{"compound": "ZnO (zinc(II) oxide)", "space_group": "R3m", "method": "DFT-r2SCAN", "mean atomic volume [Å^3/atom]": 11.8, "expt.": "ZnO (P63mc): volume 11.90 Å³/atom (293 K, diffraction)"}
{"compound": "ScIr₃Si₇", "space_group": "R-3c", "method": "DFT-r2SCAN", "mean atomic volume [Å^3/atom]": 14.8, "expt.": "volume 14.70 Å³/atom (diffraction)"}
{"compound": "PtCu6Ga2", "space_group": "C2/c", "method": "DFT-r2SCAN", "mean atomic volume [Å^3/atom]": 12.8}
{"compound": "Bi4V2O11", "space_group": "P21", "method": "DFT-r2SCAN", "mean atomic volume [Å^3/atom]": 16.9}
{"compound": "Cd4SnS3Se2", "space_group": "Imm2", "method": "DFT-PBEsol", "mean atomic volume [Å^3/atom]": 21.4}
{"compound": "Fe₂Se₃ (ferric selenide)", "space_group": "R-3", "method": "PET-OMat-S (machine-learned potential)", "mean atomic volume [Å^3/atom]": 17.3}
{"compound": "ZrTiNi₂Sn₂", "space_group": "Pm", "method": "DFT-r2SCAN", "mean atomic volume [Å^3/atom]": 18.1}
{"compound": "Ag₂Au₇Ga₂", "space_group": "Immm", "method": "DFT-r2SCAN", "mean atomic volume [Å^3/atom]": 17.7}
{"compound": "CuV₂O₆ (copper metavanadate)", "space_group": "P-1", "method": "MACE-MPA-0 (machine-learned potential)", "mean atomic volume [Å^3/atom]": 13.5}
{"compound": "TaMo₂", "space_group": "Fd-3m", "method": "DFT-r2SCAN", "mean atomic volume [Å^3/atom]": 17.0}
{"compound": "Ta₄ZrNbW₂Co₄", "space_group": "Amm2", "method": "DFT-r2SCAN", "mean atomic volume [Å^3/atom]": 15.2}
{"compound": "Ba₄UTi₃O₁₂", "space_group": "I4/mmm", "method": "r²SCAN+U", "mean atomic volume [Å^3/atom]": 13.9}
{"compound": "SbCl₅ (antimony pentachloride)", "space_group": "P6₃/mmc", "method": "HSE06+D3", "mean atomic volume [Å^3/atom]": 33.3, "expt.": "volume 32.43 Å³/atom (diffraction)"}
{"compound": "Lu", "space_group": "P63/mmc", "method": "DFT-r2SCAN", "mean atomic volume [Å^3/atom]": 29.0, "expt.": "volume 29.69 Å³/atom (diffraction)"}
{"compound": "WSnS₄", "space_group": "P-6m2", "method": "r²SCAN+D3(BJ)", "mean atomic volume [Å^3/atom]": 20.1}
{"compound": "L21 Cu₂HfAl", "method": "DFT-r2SCAN", "mean atomic volume [Å^3/atom]": 14.6}